Computed values

wurtzite BeS; DFT-HSE06; calculated E_g: 4.7 eV [observed: BeS (F-43m): band gap 5.5 eV]
Bi2S2Se in R-3m; HSE06+D3(BJ); calculated E_g: 1.2 eV
SrBi2Nb2O9 in Cmc21; r2SCANh; calculated E_g: 3.6 eV [observed: band gap 3.43 eV (powder, UV-visible absorption edge)]
Pd7Ti in I4/mmm, (100) biaxial strain, ε = +1.2%; DFT-HSE06; calculated E_g: 0.0 eV
MnNaI3 in P2_1/m; r2SCAN+U+rVV10; calculated E_g: 3.2 eV
MoVS4 in Pm, cell parameters taken from ZrMoS4; HSE06+D3(BJ); calculated E_g: 0.0 eV
LuNH3Cl3 in P-1; r2SCAN+rVV10; calculated E_g: 5.4 eV
Ga3PdAgRhY3 in P-6, -0.75% axial strain in the [11-20] direction; DFT-HSE06; calculated E_g: 0.0 eV